Calculations on CuTa2O6 [Cmmm] with r2SCAN yield a volume of 11.5 Å³/atom.
With r2SCAN, we obtain for Ba2MgZn5 intermetallic [P1, No. 1] a volume of 25.1 Å³/atom.
With r2SCAN+rVV10, we obtain for AuRb6Br3Cl2 [C2/m, No. 12] a volume of 38.4 Å³/atom.
With LDA, we obtain for alpha-CF4 [C2/c] (at 8 GPa) a volume of 8.8 Å³/atom. When CF4 (C2/c) at ambient pressure is measured, the volume is 13.28 Å³/atom (diffraction).